DFT results

Task: estimate the HSE06 result for trigonal Ca₃SrTa₂O₉ [#164].
Answer: average volume per atom 15.0 A^3/atom

Task: estimate the r2SCAN result for orthorhombic Ba₅Mg [#65].
Answer: average volume per atom 56.2 A^3/atom

Task: estimate the r2SCAN result for monoclinic Sc₆N₅ [#12].
Answer: average volume per atom 12.6 A^3/atom

Task: estimate the r2SCAN result for monoclinic RbKLi₂Mn₄As₄ [#8].
Answer: average volume per atom 23.5 A^3/atom

Q: What does r2SCAN give for tetragonal LaBi₂O₄At [#123]?
A: The average volume per atom is 20.1 A^3/atom.

Q: What does r2SCAN+rVV10 give for hexagonal Ni₆Zn₂Ge [#189]?
A: The average volume per atom is 11.2 A^3/atom.

Q: What does r2SCAN give for Au3P2 [P-4m2]?
A: The average volume per atom is 18.2 A^3/atom.

Q: What does HSE06 give for cubic ZrRuFeGe [#216]?
A: The average volume per atom is 14.3 A^3/atom.

Task: estimate the r2SCAN+rVV10 result for BaP5 [P21/m].
Answer: average volume per atom 24.2 A^3/atom

Task: estimate the r2SCAN result for monoclinic NaMgZnBeScSe₅ [#6].
Answer: average volume per atom 21.4 A^3/atom

Task: estimate the r2SCAN result for RuAu3Zn6 [P21/m].
Answer: average volume per atom 14.9 A^3/atom

Task: estimate the r2SCAN result for cubic MgHf₃N₄ [#221].
Answer: average volume per atom 11.3 A^3/atom

Task: estimate the r2SCAN result for monoclinic La₂Sc₅Zr₃C₂N₈ [#8].
Answer: average volume per atom 13.5 A^3/atom

Q: What does HSE06 give for A15 Nb₃Te?
A: The average volume per atom is 17.9 A^3/atom.

Q: What does PET-OMat-S (machine-learned potential) give for rhombohedral PdAg₂Sn₄ [#166]?
A: The average volume per atom is 24.1 A^3/atom.

Q: What does r2SCAN+D3(BJ) give for triclinic C₅₂H₃₂N₆ [#2] (remark: doubtful: the cell isn't fully relaxed)?
A: The average volume per atom is 10.1 A^3/atom.
Experimentally, it has a volume of 10.63 Å³/atom (295 K, diffraction).

Q: What does r2SCAN+rVV10 give for SrBiSb [Cmcm]?
A: The average volume per atom is 32.2 A^3/atom.

Q: What does r2SCAN give for Ce2Sb [I4/mmm]?
A: The average volume per atom is 31.1 A^3/atom.
Experiment gives it a volume of 30.65 Å³/atom (293 K, diffraction).

Task: estimate the PBEsol result for trigonal YSc₂In₃N₆ [#156].
Answer: average volume per atom 12.4 A^3/atom

Q: What does r2SCAN give for hexagonal ZrTaGaC [#187]?
A: The average volume per atom is 15.4 A^3/atom.

Task: estimate the r2SCAN result for triclinic Rb₄BeAsP [#1].
Answer: average volume per atom 37.4 A^3/atom

Q: What does r2SCAN+rVV10 give for a random alloy of SrMg2SbAs [P-3m1]?
A: The average volume per atom is 27.4 A^3/atom.

Task: estimate the r2SCAN result for orthorhombic ScAl [#57].
Answer: average volume per atom 19.9 A^3/atom

Task: estimate the MACE-MPA-0+D3(BJ) (machine-learned potential) result for Ba3NiO4 [R-3c].
Answer: average volume per atom 18.8 A^3/atom

Task: estimate the PBEsol result for tetragonal WIr₂Co [#123].
Answer: average volume per atom 13.4 A^3/atom

Q: What does r2SCAN give for tetragonal Pt₅Ag₄ [#139]?
A: The average volume per atom is 16.0 A^3/atom.

Task: estimate the r2SCAN result for orthorhombic HfZrGe₄ [#38].
Answer: average volume per atom 18.0 A^3/atom

Task: estimate the r2SCAN result for orthorhombic Eu₃Ge₅ [#63].
Answer: average volume per atom 23.2 A^3/atom

Q: What does PBEsol give for tetragonal Cs₂SeCl₂Br₄ [#139]?
A: The average volume per atom is 32.6 A^3/atom.

Task: estimate the r2SCAN result for trigonal BaY₂S₃ [#164].
Answer: average volume per atom 24.2 A^3/atom

Q: What does r2SCAN+rVV10 give for monoclinic CsTl₂IrBr₈ [#10]?
A: The average volume per atom is 31.2 A^3/atom.

Task: estimate the r2SCAN result for hexagonal MgZn₅Se₆ [#189].
Answer: average volume per atom 23.1 A^3/atom